First-principles data

Formula; Symmetry; System; Theory; Result
FeScIrO6; P3, no. 143; pH: 7; a Pourbaix diagram (r2SCAN+U, with tabulated energies of ions and oxides); "Pourbaix decomposition energy at pH 7 and 1.23 V 0.09 eV/atom; dissolved plus gaseous atom fraction on an O- and H-free basis (pH = 7, E = 1.23 V) 0.0 %; volume of O-bearing solid corrosion products normalized to the volume of material consumed (pH 7, 1.23 V) 0.9"
LuPdAs; P-62m, no. 189; pH: 7; a Pourbaix diagram (r2SCAN, with tabulated energies of ions and oxides); "Pourbaix decomposition energy at pH 7 and 1.23 V 4.13 eV/atom; dissolved plus gaseous atom fraction on an O- and H-free basis (pH = 7, E = 1.23 V) 0.0 %; volume of O-bearing solid corrosion products normalized to the volume of material consumed (pH 7, 1.23 V) 1.8"
cadmium hydroxide (Cd(OH)2); Pmn21, no. 31; pH: 7; a Pourbaix diagram (r2SCAN+D4, with tabulated energies of ions and oxides); "Pourbaix decomposition energy at pH 7 and 1.23 V 0.09 eV/atom; dissolved plus gaseous atom fraction on an O- and H-free basis (pH = 7, E = 1.23 V) 100 %; volume of O-bearing solid corrosion products normalized to the volume of material consumed (pH 7, 1.23 V) 0.0"
CoSnF7; Cmcm, no. 63; pH: 7; a Pourbaix diagram (r2SCAN+U, with tabulated energies of ions and oxides); "Pourbaix decomposition energy at pH 7 and 1.23 V 0.60 eV/atom; dissolved plus gaseous atom fraction on an O- and H-free basis (pH = 7, E = 1.23 V) 78 %; volume of O-bearing solid corrosion products normalized to the volume of material consumed (pH 7, 1.23 V) 0.6"
PbNbS2; P63/mmc, no. 194; pH: 7; a Pourbaix diagram (r2SCAN, with tabulated energies of ions and oxides); "Pourbaix decomposition energy at pH 7 and 1.23 V 5.25 eV/atom; dissolved plus gaseous atom fraction on an O- and H-free basis (pH = 7, E = 1.23 V) 50 %; volume of O-bearing solid corrosion products normalized to the volume of material consumed (pH 7, 1.23 V) 1.0"
Ba4Co2Sc2O11; Cm, no. 8; pH: 7; a Pourbaix diagram (r2SCAN+U, with tabulated energies of ions and oxides); "Pourbaix decomposition energy at pH 7 and 1.23 V 0.37 eV/atom; dissolved plus gaseous atom fraction on an O- and H-free basis (pH = 7, E = 1.23 V) 50 %; volume of O-bearing solid corrosion products normalized to the volume of material consumed (pH 7, 1.23 V) 0.4"
GdWO3N; P1, no. 1; pH: 7; a Pourbaix diagram (r2SCAN+rVV10, with tabulated energies of ions and oxides); "Pourbaix decomposition energy at pH 7 and 1.23 V 0.82 eV/atom; dissolved plus gaseous atom fraction on an O- and H-free basis (pH = 7, E = 1.23 V) 100 %; volume of O-bearing solid corrosion products normalized to the volume of material consumed (pH 7, 1.23 V) 0.0"
MgAuAl; Pnma; pH: 7; a Pourbaix diagram (r2SCAN, with tabulated energies of ions and oxides); "Pourbaix decomposition energy at pH 7 and 1.23 V 4.46 eV/atom; dissolved plus gaseous atom fraction on an O- and H-free basis (pH = 7, E = 1.23 V) 33 %"